DFT results

DFT-r2SCAN run on LiCaPO4 in P31c finished: V/N = 12 Å³/atom [measured: volume = 11.63 Å³/atom (diffraction)]
DFT-r2SCAN run on CrNiC in Pc finished: D_calc = 7.05 g cm⁻³, energy relative to competing phases = 73 meV/atom, energy of cohesion = 5.18 eV atom⁻¹, DOS(E_F) = 0.62 per eV per atom
DFT-r2SCAN run on ZrMn5Ga7 in Imm2, #44 finished: electron occupation of the 4p subshell per gallium atom = 2.3, occupied Ga 4p band center relative to the Fermi level = -3.76 eV
DFT-r2SCAN run on Mg5SeS4(001) surface in I4/mmm, #139, outermost layer MgSe, subsurface MgS, from the bulk band edges finished: VBM depth below vacuum = 5.8 eV
DFT-r2SCAN run on Co3Pt in Pmm2, #25 finished: unscreened plasma energy of the conduction electrons = 5.81 eV, minimum unscreened plasma energy over polarizations = 5.48 eV, lowest plasmon energy = 22.28 eV, plasmonic figure of merit −ε′/ε″ at 633 nm = 0.34, solar absorptivity of the opaque material = 31 %, fraction of daylight transmitted by a 10-nm-thick film = 13 %
r2SCAN+rVV10 run on SrIn2S4 (strontium thioindate) in Cccm, #66, evaluated at temperature T = 600 K finished: phonon thermal conductivity along the a axis = 2.0 W/(m K), phonon thermal conductivity along b = 1.0 W/(m K), lattice part of the thermal conductivity along c = 1.1 W/(m K)
DFT-r2SCAN run on YTaC2 in Pnma, #62 finished: R(450 nm) = 39 %, R(550 nm) = 44 %, R(633 nm) = 45 %, R(650 nm) = 44 %
r2SCAN+rVV10 run on La6Ir2TeSe3 in C2/m, #12 finished: density of electronic states at ε_F = 0.51 per eV per atom